Crystal  Space group  Functional  Remark  Result  measured
Li₂NiO₈W₂  P1̄  r2SCAN+U  Some of its fitted couplings may be false, so none of these values can be relied on  mean field temperature 15 K; Curie Weiss temperature -14 K; magnon bandwidth 4.5 meV; fastest magnon speed 3.2 km/s  Curie-Weiss temperature = -20 K (roughly, from the magnetic susceptibility, on a polycrystal)
Sb₂ScY₃  Immm  DFT-r2SCAN  -  mean field temperature 580 K  -
Zn2MnTeO6  C2/c  r2SCAN+U  -  mean field temperature 70 K; Curie Weiss temperature -70 K; magnon bandwidth 7.2 meV; fastest magnon speed 2.9 km/s; slowest magnon speed 0.68 km/s  -
HO₉Sr₂V₃  P2₁/m  r2SCAN+U  -  mean field temperature 56 K; Curie Weiss temperature -56 K; magnon bandwidth 15 meV; fastest magnon speed 6.8 km/s  -
Al₃HfSc₁₂  P4/mmm  DFT-r2SCAN  -  mean field temperature 370 K; Curie Weiss temperature 285 K  -
C₂₆H₂₄MnN₆O₂S₂  P1̄  r2SCAN+rVV10  -  mean field temperature 55 K; Curie Weiss temperature -56 K; magnon bandwidth 5.7 meV; fastest magnon speed 4.9 km/s  -
Si₃V₅  P6₃/mcm  DFT-r2SCAN  -  mean field temperature 163 K; magnon bandwidth 285 meV  -
MoO₄VZn  C2/c  DFT-r2SCAN  -  mean field temperature 894 K; Curie Weiss temperature -769 K; magnon bandwidth 252 meV; fastest magnon speed 62 km/s  -
Rh2Pd2Pt3  C2/m  DFT-r2SCAN  -  mean field temperature 533 K; Curie Weiss temperature 496 K; magnon bandwidth 841 meV  -
PtZr6Cl15  Im-3m  DFT-r2SCAN  -  mean field temperature 24 K; Curie Weiss temperature 24 K; magnon bandwidth 170 meV  -
Cd₂F₉NaRb₃  P3̄m1  DFT-r2SCAN  -  mean field temperature 224 K; Curie Weiss temperature 220 K; magnon bandwidth 1620 meV  -